Simulation summary

At the r2SCAN level, Ti2WRh in No. 123 shows an E_hull of 52 meV per atom, a cohesive energy of 6.17 eV per atom, a density of states at the Fermi level of 0.55 per eV per atom, a band value of the electronic specific heat coefficient of 5.20 mJ/(mol K²), a crystallographic density Dx of 10.41 g/cm3 and a formation energy E_f calculated with spin–orbit coupling (SOC) of -0.467 eV per atom.
As measured, ZrCr2 (Fd-3m) has a linear thermal expansion coefficient of 10.3 10⁻⁶/K (298 to 1073 K, high-temperature X-ray diffraction). As measured, Zr0.3333Cr0.6667 (alloy, P63/mmc) has a standard entropy of 28.46 J/(mol K) (298 K, relaxation calorimetry from 1.8 K). At the PET-OMAD-S (machine-learned potential) level, C15 ZrCr2 shows a lowest q = 0 optical phonon frequency ν_opt (minus sign if imaginary) of 185.3 cm⁻¹, a mean linear expansion coefficient α at room temperature of 8.480 10⁻⁶/K, a Grüneisen coefficient at a temperature of 300 K of 1.614, a Cp at room temperature of 70.20 J/(mol K) and an entropy at 298.15 K of 87.69 J/(mol K).
At the r²SCAN+U level, Bi2NiMnO6 in No. 15 shows an isochoric molar heat capacity at 50 K of 40 J/(mol K), an isochoric molar heat capacity at 100 K of 89 J/(mol K), an isochoric molar heat capacity at 200 K of 163 J/(mol K), an isochoric molar heat capacity at 298 K of 201 J/(mol K), an isochoric molar heat capacity at 600 K of 235 J/(mol K) and an isochoric molar heat capacity at 1000 K of 244 J/(mol K).
At the PBEsol+DMFT level, Co3NiCu3 in Imm2 shows a Sommerfeld coefficient of 59.269 mJ/(mol K²).
According to r2SCAN, Y3Pd3Cu in Imm2 has an E_hull of 55 meV per atom, a cohesive energy of 4.82 eV per atom, a density of states at the Fermi level of 0.47 per eV per atom, a band value of the electronic specific heat coefficient of 7.70 mJ/(mol K²) and a crystallographic density Dx of 7.26 g/cm3.
According to PBEsol+DMFT at 600 K with a fixed double counting, Ti5Sn in No. 65 has a magnetic-ion character at the poorer band edge in DMFT, set to 0 if gapless or if a wide band determines the gap of 0.00 % and an electronic heat capacity coefficient by DMFT of 18.78 mJ/(mol K²).
According to r2SCAN, Cu5Sn4 with 3 of 15 Cu atoms replaced by Zn has a volumetric change from elements to compound of -4.39 %, a heat of formation of -0.00850 eV/atom and an energy with respect to the most stable combination of other phases of 0.053 eV/atom.
According to r²SCAN+rVV10, WOBr4 in No. 79 has a phonon contribution to the entropy (T = 50 K) of 41.4 J/(mol K), a phonon contribution to the entropy (T = 100 K) of 96.0 J/(mol K), a phonon contribution to the entropy (T = 200 K) of 174.0 J/(mol K), a phonon contribution to the entropy (T = 298 K) of 226.2 J/(mol K), a phonon contribution to the entropy (T = 600 K) of 325.2 J/(mol K) and a phonon contribution to the entropy (T = 1000 K) of 400.2 J/(mol K).
According to r2SCAN, La2Pd3PtSn4 in No. 115 has an E_hull of 20 meV per atom, a cohesive energy of 4.77 eV per atom, a density of states at the Fermi level of 0.54 per eV per atom, a band value of the electronic specific heat coefficient of 12.7 mJ/(mol K²), a crystallographic density Dx of 9.25 g/cm3 and a formation energy E_f calculated with spin–orbit coupling (SOC) of -0.876 eV per atom.
At the PBEsol+DMFT level, La2LuNiAl3Ge2 in No. 38 (uniaxial strain ε = +2% along [010]) shows a Sommerfeld coefficient of 10.917 mJ/(mol K²).
At the PBEsol+DMFT level, HfV2CrC4 in No. 160 shows a Sommerfeld coefficient of 12.264 mJ/(mol K²).
According to r2SCAN, Ca3Ce2UN6 in No. 12 has an E_hull of 7 meV per atom, a cohesive energy of 5.61 eV per atom, a density of states at the Fermi level of 0.58 per eV per atom, a band value of the electronic specific heat coefficient of 16.4 mJ/(mol K²), a crystallographic density Dx of 6.39 g/cm3 and a formation energy E_f calculated with spin–orbit coupling (SOC) of -1.591 eV per atom.